Computed values

rVV10 run on SrTaNO2 [No. 108], neutral O vacancy defect (Vac_O), 40-site supercell finished: computed largest eigenvalue gap in the neighborhood of the Fermi level = 1.050 eV, computed occupied-unoccupied gap = 0.217 eV [experiment: undoped SrTaNO2 (I4/mcm): band gap 2.1 eV]
r²SCAN run on WPd9Zn2 [No. 123] finished: average QTAIM charge of W = 1.20 e, average QTAIM charge of Pd = -0.25 e, average QTAIM charge of Zn = 0.54 e
r2SCAN+U+rVV10 run on Rb2CrBr2Cl2 [No. 64] finished: 300 K effective density of valence-band states N_V = 2.3e+20 per cm³, energy separation to the next valence band of the same spin = 0.08 eV, E_VBM − E_VBM(opposite spin) = 2.09 eV
r²SCAN run on SrNdAlGeO6 [No. 11], (112) facet finished: γ_surf = 1.52 J/m²
diffusion Monte Carlo on cohesion (with LDA's fixed nodes) run on ilmenite potassium metaantimonate finished: E_coh (DMC) = 4.23 eV per atom
r²SCAN run on Ag3Te2 [Ibam] finished: imaginary part of the dielectric constant due to interband transitions at 3 eV = 13, imaginary part of the dielectric constant due to interband transitions at 5 eV = 6.3
GW (G₀W₀@r2SCAN) run on double perovskite Ba2ScTaO6 finished: computed lowest direct bandgap = 5.21 eV, Z factor at the valence band edge = 0.76, quasiparticle weight at the conduction band minimum = 0.81, computed band gap with SOC = 5.14 eV, computed SOC-corrected minimum direct gap = 5.14 eV [experiment: band gap 4.66 eV (powder, diffuse reflectance)]
r²SCAN run on calcium zinc oxysulfide (CaZnOS) [No. 29] finished: E_above_hull = 53 meV atom⁻¹, cohesive energy of the solid = 4.39 eV per atom, ρ = 3.61 g/cm^3 [experiment: CaZnOS (hexagonal, P63mc): density 3.66 g/cm³ (calculated from lattice parameters)]
r2SCAN+rVV10 run on La2AgInSe5 [No. 36] finished: m*_h,∥c = 0.90 m_0, effective hole mass parallel to b = 1.3 m_0, effective mass of holes in the a direction = 1.7 m_0
r²SCAN run on Rb3U2NpO9 [No. 164] finished: d_NN(Np–O) = 2.16 Å, d_NN(U–O) = 2.17 Å, d_NN(Rb–O) = 3.06 Å
r2SCAN with HSE06 band edges run on Ag2HgGeSeS3 [Cm], Se vacancy (remark: further charges may be stable) finished: E(0/2+) - E_VBM = 0.50 eV, E_CBM - E(0/2+) = 0.54 eV
r²SCAN run on MoCrFe4 [F-43m] finished: reflectivity (450 nm) = 56 %, reflectivity (550 nm) = 65 %, reflectivity (633 nm) = 63 %, reflectivity (650 nm) = 63 %